Calculated properties

r²SCAN run on LaRhSi (space group P213) (remark: metallic, and in good metals electrons carry most of the heat) finished: electron thermal conductivity k_e at room temperature (WF law) = 10 W/(m K), bulk-to-shear modulus ratio = 5.54, longitudinal wave speed c_L = 4.38 km/s, S-wave velocity V_S = 1.67 km/s, average speed of sound = 1.90 km/s, characteristic Debye temperature Θ = 202 K, minimum lattice thermal conductivity κ_min = 0.55 W/(m K)
r²SCAN run on monoclinic calcium palladium silicide (Ca4Pd4Si3) (space group No. 15) (remark: metallic, and in good metals electrons carry most of the heat) finished: electronic thermal conductivity at room temperature from the Wiedemann–Franz law (PBEsol) = 13 W/(m K), bulk-to-shear modulus ratio = 2.13, longitudinal wave speed c_L = 5.01 km/s, S-wave velocity V_S = 2.69 km/s, average speed of sound = 3.01 km/s, characteristic Debye temperature Θ = 331 K, minimum lattice thermal conductivity κ_min = 0.79 W/(m K)
r²SCAN run on tetragonal YCoIn5 intermetallic (space group No. 123) (remark: metallic, and in good metals electrons carry most of the heat) finished: electron thermal conductivity k_e at room temperature (WF law) = 54 W/(m K), bulk-to-shear modulus ratio = 1.90, longitudinal wave speed c_L = 4.09 km/s, S-wave velocity V_S = 2.28 km/s, average speed of sound = 2.54 km/s, characteristic Debye temperature Θ = 270 K, minimum lattice thermal conductivity κ_min = 0.61 W/(m K)
r²SCAN run on hexagonal scandium copper germanide (ScCuGe) (space group No. 189) (remark: metallic, and in good metals electrons carry most of the heat) finished: electron thermal conductivity k_e at room temperature (WF law) = 19 W/(m K), bulk-to-shear modulus ratio = 1.51, longitudinal wave speed c_L = 5.87 km/s, S-wave velocity V_S = 3.48 km/s, average speed of sound = 3.85 km/s, characteristic Debye temperature Θ = 454 K, minimum lattice thermal conductivity κ_min = 1.1 W/(m K)
r²SCAN run on Sc3TlB (space group Pm-3m) (remark: metallic, and in good metals electrons carry most of the heat) finished: electron thermal conductivity k_e at room temperature (WF law) = 9.1 W/(m K), bulk-to-shear modulus ratio = 1.35, longitudinal wave speed c_L = 5.36 km/s, S-wave velocity V_S = 3.27 km/s, average speed of sound = 3.62 km/s, characteristic Debye temperature Θ = 394 K, minimum lattice thermal conductivity κ_min = 0.89 W/(m K)
r²SCAN run on orthorhombic Y3As2S (space group No. 71) (remark: metallic, and in good metals electrons carry most of the heat) finished: electron thermal conductivity k_e at room temperature (WF law) = 44 W/(m K), bulk-to-shear modulus ratio = 1.45, longitudinal wave speed c_L = 5.60 km/s, S-wave velocity V_S = 3.36 km/s, average speed of sound = 3.71 km/s, characteristic Debye temperature Θ = 386 K, minimum lattice thermal conductivity κ_min = 0.83 W/(m K)
r²SCAN run on orthorhombic Ni4Pt3 intermetallic (space group No. 71) (remark: metallic, and in good metals electrons carry most of the heat) finished: electronic thermal conductivity at room temperature from the Wiedemann–Franz law (PBEsol) = 160 W/(m K), bulk-to-shear modulus ratio = 2.41, longitudinal wave speed c_L = 4.85 km/s, S-wave velocity V_S = 2.51 km/s, average speed of sound = 2.81 km/s, characteristic Debye temperature Θ = 358 K, minimum lattice thermal conductivity κ_min = 1.0 W/(m K)
r²SCAN run on BaAgAuGa2 (space group Imm2) (remark: metallic, and in good metals electrons carry most of the heat) finished: electron thermal conductivity k_e at room temperature (WF law) = 24 W/(m K), bulk-to-shear modulus ratio = 2.99, longitudinal wave speed c_L = 3.29 km/s, S-wave velocity V_S = 1.58 km/s, average speed of sound = 1.78 km/s, characteristic Debye temperature Θ = 186 K, minimum lattice thermal conductivity κ_min = 0.44 W/(m K)
r²SCAN run on orthorhombic Pd5Al3 intermetallic (space group No. 55) (remark: metallic, and in good metals electrons carry most of the heat) finished: electron thermal conductivity k_e at room temperature (WF law) = 33 W/(m K), bulk-to-shear modulus ratio = 3.24, longitudinal wave speed c_L = 5.27 km/s, S-wave velocity V_S = 2.46 km/s, average speed of sound = 2.77 km/s, characteristic Debye temperature Θ = 340 K, minimum lattice thermal conductivity κ_min = 0.96 W/(m K)
r²SCAN run on hexagonal praseodymium nickel phosphide (PrNiP) (space group No. 194) (remark: metallic, and in good metals electrons carry most of the heat) finished: electron thermal conductivity k_e at room temperature (WF law) = 14 W/(m K), bulk-to-shear modulus ratio = 2.14, longitudinal wave speed c_L = 5.32 km/s, S-wave velocity V_S = 2.86 km/s, average speed of sound = 3.19 km/s, characteristic Debye temperature Θ = 358 K, minimum lattice thermal conductivity κ_min = 0.87 W/(m K)
r²SCAN run on Mg2Pt6B (space group Fm-3m) (remark: metallic, and in good metals electrons carry most of the heat) finished: electron thermal conductivity k_e at room temperature (WF law) = 37 W/(m K), bulk-to-shear modulus ratio = 3.21, longitudinal wave speed c_L = 4.32 km/s, S-wave velocity V_S = 2.03 km/s, average speed of sound = 2.28 km/s, characteristic Debye temperature Θ = 277 K, minimum lattice thermal conductivity κ_min = 0.78 W/(m K)
r²SCAN run on tetragonal zirconium silicide (Zr2Si) (space group No. 140), 300 K (remark: metallic, and in good metals electrons carry most of the heat; the lattice part leaves out scattering by electrons, so may be too high) finished: electron thermal conductivity k_e at room temperature (WF law) = 36 W/(m K), lattice contribution to the thermal conductivity parallel to a = 32 W/(m K), lattice thermal conductivity along the b axis = 32 W/(m K), κ_L,c = 35 W/(m K)
r²SCAN run on rhombohedral Zr5CN4 (space group No. 166) (remark: metallic, and in good metals electrons carry most of the heat) finished: electron thermal conductivity k_e at room temperature (WF law) = 42 W/(m K), bulk-to-shear modulus ratio = 1.56, longitudinal wave speed c_L = 8.17 km/s, S-wave velocity V_S = 4.80 km/s, average speed of sound = 5.32 km/s, characteristic Debye temperature Θ = 686 K, minimum lattice thermal conductivity κ_min = 1.9 W/(m K)
r2SCAN+rVV10 run on tetragonal yttrium zirconium antimonide (YZrSb) (space group No. 129) (remark: metallic, and in good metals electrons carry most of the heat) finished: κ_e at room temperature (Wiedemann–Franz, r2SCAN) = 17 W/(m K), bulk-to-shear modulus ratio = 2.01, longitudinal wave speed c_L = 4.74 km/s, S-wave velocity V_S = 2.59 km/s, average speed of sound = 2.89 km/s, characteristic Debye temperature Θ = 293 K, minimum lattice thermal conductivity κ_min = 0.64 W/(m K)
r²SCAN run on NbW6Mo (space group P4/mmm) (remark: metallic, and in good metals electrons carry most of the heat) finished: electron thermal conductivity k_e at room temperature (WF law) = 120 W/(m K), bulk-to-shear modulus ratio = 2.08, longitudinal wave speed c_L = 5.38 km/s, S-wave velocity V_S = 2.91 km/s, average speed of sound = 3.25 km/s, characteristic Debye temperature Θ = 383 K, minimum lattice thermal conductivity κ_min = 0.98 W/(m K)
r²SCAN run on TiTaB4 (space group P6/mmm) (remark: metallic, and in good metals electrons carry most of the heat) finished: electron thermal conductivity k_e at room temperature (WF law) = 130 W/(m K), bulk-to-shear modulus ratio = 1.14, longitudinal wave speed c_L = 8.53 km/s, S-wave velocity V_S = 5.42 km/s, average speed of sound = 5.96 km/s, characteristic Debye temperature Θ = 860 K, minimum lattice thermal conductivity κ_min = 2.5 W/(m K)
r²SCAN run on CaCu2Si (space group P63/mmc) (remark: metallic, and in good metals electrons carry most of the heat) finished: electron thermal conductivity k_e at room temperature (WF law) = 60 W/(m K), bulk-to-shear modulus ratio = 1.70, longitudinal wave speed c_L = 5.40 km/s, S-wave velocity V_S = 3.10 km/s, average speed of sound = 3.44 km/s, characteristic Debye temperature Θ = 393 K, minimum lattice thermal conductivity κ_min = 0.95 W/(m K)
r²SCAN run on VRuIr6 (space group P4/mmm) (remark: metallic, and in good metals electrons carry most of the heat) finished: electron thermal conductivity k_e at room temperature (WF law) = 53 W/(m K), bulk-to-shear modulus ratio = 1.55, longitudinal wave speed c_L = 5.86 km/s, S-wave velocity V_S = 3.45 km/s, average speed of sound = 3.82 km/s, characteristic Debye temperature Θ = 473 K, minimum lattice thermal conductivity κ_min = 1.2 W/(m K)
r²SCAN run on MAX-phase Ta2GaC, 300 K (remark: metallic, and in good metals electrons carry most of the heat; the lattice part leaves out scattering by electrons, so may be too high) finished: electron thermal conductivity k_e at room temperature (WF law) = 38 W/(m K), lattice thermal conductivity = 20 W/(m K), isotopically pure lattice thermal conductivity = 20 W/(m K), lattice thermal conductivity of a polycrystal with 100 nm grains = 12 W/(m K), phonon thermal diffusivity D_ph = 8.1 mm²/s, C_V per unit volume = 2.44 MJ/(m³ K), specific-heat-weighted anharmonic phonon linewidth in percent of frequency = 0.58
r²SCAN run on hexagonal Zr6AlSn intermetallic (space group No. 187) (remark: metallic, and in good metals electrons carry most of the heat) finished: electron thermal conductivity k_e at room temperature (WF law) = 10 W/(m K), bulk-to-shear modulus ratio = 3.28, longitudinal wave speed c_L = 4.70 km/s, S-wave velocity V_S = 2.19 km/s, average speed of sound = 2.47 km/s, characteristic Debye temperature Θ = 263 K, minimum lattice thermal conductivity κ_min = 0.65 W/(m K)
r²SCAN run on hexagonal YNi2Ga intermetallic (space group No. 194) (remark: metallic, and in good metals electrons carry most of the heat) finished: electron thermal conductivity k_e at room temperature (WF law) = 49 W/(m K), bulk-to-shear modulus ratio = 2.21, longitudinal wave speed c_L = 4.81 km/s, S-wave velocity V_S = 2.56 km/s, average speed of sound = 2.86 km/s, characteristic Debye temperature Θ = 336 K, minimum lattice thermal conductivity κ_min = 0.86 W/(m K)
r²SCAN run on rhombohedral gallium tin oxide (GaSnO2) (space group No. 166) (remark: metallic, and in good metals electrons carry most of the heat) finished: electron thermal conductivity k_e at room temperature (WF law) = 94 W/(m K), bulk-to-shear modulus ratio = 2.37, longitudinal wave speed c_L = 5.76 km/s, S-wave velocity V_S = 3.00 km/s, average speed of sound = 3.35 km/s, characteristic Debye temperature Θ = 422 K, minimum lattice thermal conductivity κ_min = 1.2 W/(m K)
r²SCAN run on orthorhombic YNiAg intermetallic (space group No. 63) (remark: metallic, and in good metals electrons carry most of the heat) finished: electron thermal conductivity k_e at room temperature (WF law) = 31 W/(m K), bulk-to-shear modulus ratio = 2.65, longitudinal wave speed c_L = 4.22 km/s, S-wave velocity V_S = 2.11 km/s, average speed of sound = 2.37 km/s, characteristic Debye temperature Θ = 264 K, minimum lattice thermal conductivity κ_min = 0.66 W/(m K)
r²SCAN run on full-Heusler Pd2HfIn (remark: metallic, and in good metals electrons carry most of the heat) finished: electron thermal conductivity k_e at room temperature (WF law) = 13 W/(m K), bulk-to-shear modulus ratio = 4.16, longitudinal wave speed c_L = 4.19 km/s, S-wave velocity V_S = 1.79 km/s, average speed of sound = 2.02 km/s, characteristic Debye temperature Θ = 232 K, minimum lattice thermal conductivity κ_min = 0.64 W/(m K); vs experiment: Debye temperature = 243 K (Heusler, ceramic, calorimetric, specific heat)
r²SCAN run on PdAsS (space group P213) (remark: metallic, and in good metals electrons carry most of the heat) finished: electron thermal conductivity k_e at room temperature (WF law) = 14 W/(m K), bulk-to-shear modulus ratio = 2.67, longitudinal wave speed c_L = 4.99 km/s, S-wave velocity V_S = 2.50 km/s, average speed of sound = 2.80 km/s, characteristic Debye temperature Θ = 319 K, minimum lattice thermal conductivity κ_min = 0.81 W/(m K)
r2SCAN+rVV10 run on hexagonal strontium platinum antimonide (SrPtSb) (space group No. 187) (remark: metallic, and in good metals electrons carry most of the heat) finished: κ_e at room temperature (Wiedemann–Franz, r2SCAN) = 29 W/(m K), bulk-to-shear modulus ratio = 2.43, longitudinal wave speed c_L = 3.60 km/s, S-wave velocity V_S = 1.85 km/s, average speed of sound = 2.08 km/s, characteristic Debye temperature Θ = 207 K, minimum lattice thermal conductivity κ_min = 0.46 W/(m K)
r²SCAN run on tetragonal WSi2 (space group No. 139) (remark: metallic, and in good metals electrons carry most of the heat) finished: electron thermal conductivity k_e at room temperature (WF law) = 71 W/(m K), bulk-to-shear modulus ratio = 1.13, longitudinal wave speed c_L = 7.19 km/s, S-wave velocity V_S = 4.59 km/s, average speed of sound = 5.04 km/s, characteristic Debye temperature Θ = 631 K, minimum lattice thermal conductivity κ_min = 1.6 W/(m K); vs experiment: Debye temperature = 715 K
r²SCAN run on rhombohedral Sc2Mg2Rh3 intermetallic (space group No. 166) (remark: metallic, and in good metals electrons carry most of the heat) finished: electron thermal conductivity k_e at room temperature (WF law) = 59 W/(m K), bulk-to-shear modulus ratio = 2.58, longitudinal wave speed c_L = 5.05 km/s, S-wave velocity V_S = 2.55 km/s, average speed of sound = 2.86 km/s, characteristic Debye temperature Θ = 326 K, minimum lattice thermal conductivity κ_min = 0.83 W/(m K)
r²SCAN run on tetragonal lanthanum nickel phosphide (La2Ni3P4) (space group No. 115) (remark: metallic, and in good metals electrons carry most of the heat) finished: electron thermal conductivity k_e at room temperature (WF law) = 15 W/(m K), bulk-to-shear modulus ratio = 1.63, longitudinal wave speed c_L = 5.99 km/s, S-wave velocity V_S = 3.48 km/s, average speed of sound = 3.86 km/s, characteristic Debye temperature Θ = 450 K, minimum lattice thermal conductivity κ_min = 1.1 W/(m K)
r²SCAN run on orthorhombic NbPt2 intermetallic (space group No. 71) (remark: metallic, and in good metals electrons carry most of the heat) finished: electron thermal conductivity k_e at room temperature (WF law) = 59 W/(m K), bulk-to-shear modulus ratio = 2.32, longitudinal wave speed c_L = 4.96 km/s, S-wave velocity V_S = 2.60 km/s, average speed of sound = 2.90 km/s, characteristic Debye temperature Θ = 344 K, minimum lattice thermal conductivity κ_min = 0.90 W/(m K)
r²SCAN run on MgZnGaAl2 (space group I4mm) (remark: metallic, and in good metals electrons carry most of the heat) finished: electron thermal conductivity k_e at room temperature (WF law) = 79 W/(m K), bulk-to-shear modulus ratio = 1.72, longitudinal wave speed c_L = 5.71 km/s, S-wave velocity V_S = 3.27 km/s, average speed of sound = 3.63 km/s, characteristic Debye temperature Θ = 412 K, minimum lattice thermal conductivity κ_min = 0.99 W/(m K)
r²SCAN run on Cu5InP (space group P4/mmm) (remark: metallic, and in good metals electrons carry most of the heat) finished: electron thermal conductivity k_e at room temperature (WF law) = 72 W/(m K), bulk-to-shear modulus ratio = 2.75, longitudinal wave speed c_L = 4.85 km/s, S-wave velocity V_S = 2.40 km/s, average speed of sound = 2.70 km/s, characteristic Debye temperature Θ = 336 K, minimum lattice thermal conductivity κ_min = 0.94 W/(m K)